Simulation summary

Task: estimate the PET-OMAD-S+D3(BJ) (machine-learned potential) result for CaZnBiH in P3m1.
Answer: volume 18.9 Å³/atom

Q: What does rVV10 give for ordered ZrS0.5Se0.5Te in P3m1?
A: The volume is 28.1 Å³/atom.

Q: What does revPBE+D3 give for B2 ZrIr?
A: The volume is 17.3 Å³/atom.
Measurements on ZrIr (Pm-3m) find a volume of 18.26 Å³/atom (diffraction).

Q: What does DFT-r2SCAN give for Fe3RuIr4 in Pmma?
A: The volume is 13.4 Å³/atom.